Laboratory data

When PrMgGa (P-62m, Z = 3, diffraction) is measured, the conventional cell volume is 220 Å³.
When FeO (face-centered cubic, Fm-3m, 8 atoms per cell) is measured, the conventional cell volume is 78 Å³.